* Ti$_{5}$ZnAl$_{4}$ (space group #123): DFT (PBEsol) B$_{0}$ 121 GPa
* MgZrO3 (space group R3c), Cr on Zr's site: the study of a defect (r2SCAN, against HSE06's band edges) defect formation energy at mid-gap under the most favorable growth conditions 0.40 eV
* Ba$_{6}$TeSe$_{2}$S$_{3}$ (space group #12): r2SCAN+rVV10 elastic constant C$_{46}$ -5.7 GPa
* Sc$_{2}$ZrNiIr$_{2}$Al$_{3}$ (space group #38): r2SCAN meta-GGA Sc-site V$_{zz}$ 2.29 ×10²¹ V/m², EFG asymmetry parameter η at the Sc site 0.55, magnitude of the Sc quadrupole coupling constant 12.2 MHz, Sc NQR frequency ν$_{NQR}$ (highest line) 2.53 MHz, Zr-site V$_{zz}$ -5.17 ×10²¹ V/m², EFG asymmetry parameter η at the Zr site 0.97
* Mg$_{2}$NiF$_{6}$ (space group #136): r2SCAN+U shear modulus μ 51.0 GPa, Young's modulus (Y) 133 GPa, Poisson ratio (ν) 0.30, calculated density 3.73 g/cm3, hydrostatic bulk modulus 111 GPa, elastic anisotropy (universal index) 1.5
* Ba$_{3}$TeO$_{4}$Br$_{2}$ (space group #38): r2SCAN+rVV10 b-axis hole mass m$_{h}$,b 2.5 m₀, hole effective mass along [100] 2.7 m₀, hole effective mass along the c axis 8.7 m₀
* Al$_{8}$C$_{3}$N$_{4}$ (space group #166), electron transport: r2SCAN with spin–orbit coupling (remark: The undoped crystal's own electrons and holes change the coefficient by 10 μV/K or more up to 10²¹ per cm³ at 300 K, up to 10²¹ at 600 K and up to 10²¹ at 900 K, and the second set's often at heavier doping and lower temperature too. Those values hang on the overlap, and on giving electrons and holes the same relaxation time. r2SCAN can close a real gap. HSE06 gives these bands no gap) thermoelectric power (TEP) at 900 K with doping of 1e+18 per cubic centimetre -3 uV/K, thermoelectric power (TEP) at 900 K with doping of 1e+19 per cubic centimetre -3 uV/K, thermoelectric power (TEP) at 900 K with doping of 1e+20 per cubic centimetre -3 uV/K, thermoelectric power (TEP) at 900 K with doping of 1e+21 per cubic centimetre -7 uV/K
* zinc-blende HgSe (space group F-43m): BLYP stiffness matrix element C33 43.5 GPa, stiffness matrix element C44 19.6 GPa, stiffness matrix element C66 19.6 GPa; vs measured: C44 = 22.7 GPa (ultrasonic wave velocities)